First-principles data

Crystal  Symmetry  System  Functional  Remark  Result  experiment
Na5AgP6O18  #1  -  DD-r2SCANH with spin-orbit coupling  -  theoretical band gap 7.98 eV  -
SrCa2Au6  Immm  -  r²SCAN  -  mean Bader charge (Sr) 1.46 e; mean Bader charge (Ca) 1.44 e; mean Bader charge (Au) -0.72 e  -
Zn2SnGeN4  #31  T = 600 K  r²SCAN  -  lattice thermal conductivity (a) 21 W/(m K); lattice thermal conductivity (b) 17 W/(m K); lattice thermal conductivity (c) 20 W/(m K)  -
GaAlSb2  #160  -  r²SCAN  -  band gap's slope at 300 K (by thermal expansion) -0.05 meV/K; band gap's zero point shift (by thermal expansion) -17 meV; band gap's shift at 300 K (by thermal expansion) -22 meV  -
LiGaGeO4  #148  -  HSE06  -  theoretical band gap 4.75 eV  -
A15 Nb3Ga  -  -  r²SCAN  -  colour CIELAB (L*) 81; colour CIELAB (a*) 1; colour CIELAB (b*) 5; colour CIELAB (C*) 5  -
Ag2FeScO4  P-3m1  -  r2SCAN+U  -  highest phonon frequency 700 cm-1; mean phonon frequency 307 cm-1; Debye temperature of the mean phonon frequency 590 K; widest phonon gap 0 cm-1; zero point energy 57.2 meV/atom; isochoric specific heat at 298 K 0.424 J/(g K)  -
Hf4Fe7Ge6  #229  -  r²SCAN  -  formation energy -0.34 eV per atom  -
Y2Cu3Zn4Al  #115  -  r²SCAN  -  unscreened plasma energy of free electrons 5.96 eV; least unscreened plasma energy over polarisations 4.36 eV; lowest plasmon 13.29 eV; plasmonic quality −ε1/ε2 at 633 nm 1.6; sunlight absorbed by an opaque piece 27 %; daylight through a 10 nm film 48 %  -
O3-NiO2  -  isolated sheet, 4 ML  HSE06+D3  -  cleavage energy 0.29 J/m²  -
Sr6Pd2Au  P-31m  (10-10) surface, ending in Sr2Pd over Sr2Pd  r²SCAN  -  work function 2.66 eV  -
In3GaAl4N8  #6  neutral Al vacancy (V_Al) (site 3 of 4), relative to the pure elements, supercell of 32 atoms  r²SCAN  -  formation energy 9.11 eV  -
Rb3RuO3  #63  -  r²SCAN  -  Curie Weiss temperature -5.4 K  -
Rb2Zn(N3)4  #29  -  r²SCAN  -  electrons per atom (filled shells, Rb 4p) 6.0; band centre from the valence band top (filled shells, Rb 4p) -9.41 eV; electrons per atom (filled shells, Zn 3d) 9.9; band centre from the valence band top (filled shells, Zn 3d) -5.03 eV; electrons per atom (filled shells, N 2p) 3.3; band centre from the valence band top (filled shells, N 2p) -4.20 eV  -
Ti2RhPt6  #12  -  r²SCAN  -  mean Bader basin volume (Ti) 8.8 Å³; mean Bader basin volume (Rh) 14.7 Å³; mean Bader basin volume (Pt) 17.1 Å³  -
PrScTeO6  #163  -  r2SCAN shifted to the HSE06 gap  4f levels left out  onset of direct absorption at 1 per μm 5.62 eV; theoretical onset above band gap 0.36 eV; onset of direct absorption at 10 per μm 5.90 eV; direct absorption at 589 nm 0.00 per μm; efficiency of an ideal solar cell 0.5 μm thick by direct absorption 0.0 %  -
rock-salt LaSb  -  -  r²SCAN  -  volume 35.4 Å³ per atom  volume = 33.93 Å³/atom (diffraction)
V3Mo3Al2  #155  -  r2SCAN + SOC  -  spin magnetisation 0.11 T  -
In4SnO8  #12  -  r²SCAN  -  lowest optical phonon at the zone centre (negative if imaginary) 63.98 cm⁻¹; mean electronic relative permittivity 4.044; long-wavelength refractive index (mean over directions) 2.011  -
SrZn(CN2)2  Cmcm  -  r²SCAN  -  shear modulus 18.1 GPa; Young's modulus 50.1 GPa; Poisson ratio 0.39; density 3.38 g/cm³; hydrostatic bulk modulus 61.6 GPa; universal anisotropy index 7.1  -
NaCuF3  #14  -  r²SCAN  elastically unstable  elastic constant (C11) 99.8 GPa; elastic constant (C12) 64.1 GPa; elastic constant (C13) 40.0 GPa; elastic constant (C22) 124 GPa; elastic constant (C23) 40.5 GPa; elastic constant (C33) 83.3 GPa  -
Ho2Si4CN6  P21/c  Ho vacancy, site 4e at 0.17 0.07 0.91, in the growth that favours it most  r2SCAN with HSE06 band edges  -  formation energy with Fermi level at valence band top (charge +2) 6.26 eV; formation energy with Fermi level at valence band top (charge -2) 9.01 eV; formation energy with Fermi level at valence band top (charge -3) 10.82 eV  -
Li2GeO3  #36  -  AM05  -  bulk modulus 67 GPa  -
orthorhombic Ba2SiO4  #62  -  GW (G0W0@r2SCAN)  -  theoretical least direct gap 7.48 eV; quasiparticle weight at valence top 0.78; quasiparticle weight at conduction bottom 0.85; theoretical band gap with spin-orbit coupling 7.48 eV; theoretical least direct gap with spin-orbit coupling 7.48 eV  -
stannite Cu2HgSnTe4  -  negative charge carriers (e⁻)  r2SCAN + SOC  The undoped crystal's own electrons and holes change the coefficient by 10 μV/K or more up to 10¹⁹ per cm³ at 300 K, up to 10²⁰ at 600 K and up to 10²⁰ at 900 K, and the second set's often at heavier doping and lower temperature too. Those values hang on the overlap, and on giving electrons and holes the same relaxation time. r2SCAN can close a real gap. HSE06 gives these bands a gap of 0.19 eV  Seebeck coefficient at 900 K (doping 1e+18 per cm³) -24 μV/K; Seebeck coefficient at 900 K (doping 1e+19 per cm³) -29 μV/K; Seebeck coefficient at 900 K (doping 1e+20 per cm³) -64 μV/K; Seebeck coefficient at 900 K (doping 1e+21 per cm³) -49 μV/K  -
Ba9V4Sb2O24  #164  -  HSE06  -  theoretical band gap 5.06 eV  -
Zr2AgGa3  #8  -  r²SCAN  -  colour CIELAB (L*) 75; colour CIELAB (a*) 1; colour CIELAB (b*) 0.00; colour CIELAB (C*) 1  -
I-42d CuAlSe2(110) on Fm-3m CaF2(110)  -  -  r2SCAN+rVV10  -  work of separation 0.901 J/m²; shortest distance across 1.75 Å; interface dipole 2.37 eV  -
Ba4Mn3O7(BO3)  #38  -  r2SCAN+U  -  distance to the next valence band of its spin 0.06 eV  -
Li3U3S8  #166  -  r²SCAN  -  energy above hull 24 meV/atom; cohesive energy 4.86 eV/atom; density 4.88 g/cm³; formation energy with spin-orbit coupling -1.680 eV/atom  -
Ca2BiHfO6  #146  -  r²SCAN  -  energy above hull 74 meV/atom; cohesive energy 5.75 eV/atom; density 6.69 g/cm³; formation energy with spin-orbit coupling -2.710 eV/atom  -
SrCaNI  #186  -  BEEF-vdW  -  hole mass (harmonic mean over directions) 5.337 m_e; shear modulus (Hill average) 25.97 GPa; Young's modulus (Hill average) 65.07 GPa; energy relative to the R-3m structure -1.20 meV/atom; Poisson's ratio (Hill average) 0.253  -